Simulation summary

DFT-r2SCAN run on RhMnTiGe [F-43m] finished: bulk modulus = 223 GPa
DFT-r2SCAN run on MnPt [P4/mmm], (001) surface, ending in half a plane of Mn over Pt finished: tensile surface stress averaged over directions = 0.6 N/m
r2SCAN with HSE06's shift run on amorphous SiAlPOx (Si:Al:P = 38:37:25) (remark: a learned potential made the glass) finished: calculated Tauc gap = 7.147 eV, refractive index at 633 nm = 1.500
r2SCAN+U run on V3BaO8 [P-1] finished: gap slope with pressure = -16.8 meV/GPa, calculated gap slope with log volume = 0.82 eV, calculated least direct gap slope with log volume = 1.14 eV, log moment slope with log volume = 0.15, hydrostatic bulk modulus = 48.7 GPa
DFT-r2SCAN run on CaEuCN2Cl2 [Cm] finished: quadrupole coupling size (Eu) = 93.8 MHz, highest NQR line (Eu) = 28.1 MHz, field gradient Vzz (C) = -4.22 ×10²¹ V/m², field gradient's asymmetry (C) = 0.04
r2SCAN with spin–orbit coupling run on Sn2Ag3Ge3P6 [I-43m], negative charge carriers (e⁻) (remark: The undoped crystal's own electrons and holes change the coefficient by 10 μV/K or more up to 10¹⁸ per cm³ at 300 K, up to 10¹⁹ at 600 K and up to 10²⁰ at 900 K, and the second set's often at heavier doping and lower temperature too. Those values hang on the gap, and on giving electrons and holes the same relaxation time. r2SCAN usually makes a gap too narrow. HSE06 gives these bands a gap of 0.49 eV) finished: Seebeck coefficient at 900 K (doping 1e+18 per cm³) = -72 μV/K, Seebeck coefficient at 900 K (doping 1e+19 per cm³) = -100 μV/K, Seebeck coefficient at 900 K (doping 1e+20 per cm³) = -198 μV/K, Seebeck coefficient at 900 K (doping 1e+21 per cm³) = -98 μV/K
HSE06 with spin–orbit coupling run on TeSe2 [R-3m] finished: undoped Seebeck coefficient (300 K) = -250 μV/K, undoped Seebeck coefficient (600 K) = -83 μV/K, undoped Seebeck coefficient (900 K) = -33 μV/K
DFT-HSE06 run on zinc selenide (ZnSe), antimony interstitial migration, zinc-blende, +3 charge state (remark: this method missed its lab check) finished: migration barrier (in all three dimensions) = 0.33 eV
TASK run on Sn5GeSi2C2 [Cm] finished: density of states within about 0.4 eV of the Fermi level = 0.056 states/eV per atom
DFT-PBEsol run on Sr2YBiO2Te3 [Cm] finished: volume = 27.0 Å³/atom
DFT-r2SCAN run on Li2CaAl2Ge2 [R-3m] finished: volume = 18.4 Å³/atom
PBEsol with spin–orbit coupling run on SnZnY [P6_3/mmc] finished: plasma energy = 2.6 eV, root mean square Fermi speed = 0.58 ×10⁶ m/s, states of both spins at Fermi level = 0.17 per eV per atom, electron phonon coupling lambda = 0.13, transport electron phonon coupling = 0.13, phonon energy below which half of the transport coupling lies = 15 meV
revPBE+D3 run on potassium ferrite (KFeO2) [Pbca] (remark: in its own antiferromagnetic order) finished: magnetic moment = 0.00 μB/atom
r2SCAN shifted to the HSE06 gap run on Al7ScN8 [Cm] finished: refractive index at long wavelengths = 2.07, electronic permittivity = 4.29, refractive index at 589 nm = 2.11, birefringence at long wavelengths = 0.027, birefringence at 589 nm = 0.030, Abbe number = 36
r2SCAN with spin–orbit coupling run on VK4S4 [P4_2/nmc] finished: orbital moments (spins along c, V) = -0.005 μB, orbital moments (spins along a, V) = -0.021 μB
DFT-r2SCAN run on Co6MnTi2As6 [R-3] finished: formation energy = -0.34 eV/atom
r2SCAN shifted to the HSE06 gap run on RuBa2H6 [Fm-3m] finished: onset of direct absorption at 10 per μm = 4.76 eV, direct absorption at 589 nm = 0.00 per μm, efficiency of an ideal solar cell 0.5 μm thick by direct absorption = 0.9 %
DFT-PBEsol run on B2 YMg [Pm-3m] finished: density of states within about 0.2 eV of the Fermi level = 1.252 states/eV per atom, mean Fermi velocity = 2.891 10⁵ m/s
HSE06+D3 run on SnGeN2 [I-42d] finished: volume = 13.8 Å³/atom
r2SCAN+rVV10 run on NaCdSb [P4/nmm] finished: hole mass (harmonic mean over directions) = 0.168 m_e
r2SCAN+rVV10 run on BaPdCl4 [Pbcn] finished: volume = 26.5 Å³/atom [experiment: volume 27.02 Å³/atom (diffraction)]
r2SCAN with spin–orbit coupling run on GaInBa2S5 [Cmc2_1], negative charge carriers (e⁻) finished: highest power factor over relaxation time (300 K) = 8.8 ×10¹⁰ W/(m K² s), highest power factor over relaxation time (600 K) = 18 ×10¹⁰ W/(m K² s), highest power factor over relaxation time (900 K) = 27 ×10¹⁰ W/(m K² s)
r2SCAN+rVV10 run on PtMn2Se6 [C2/m], temp. 600 K finished: median speed (heat carriers along the best direction) = 1.9 km/s, median lifetime (heat carriers along the best direction) = 13 ps
DFT-r2SCAN run on PdFeTi2Sb2 [I-42d] finished: hole mass (in the ab plane) = 0.80 m_e, hole mass (along c) = 36 m_e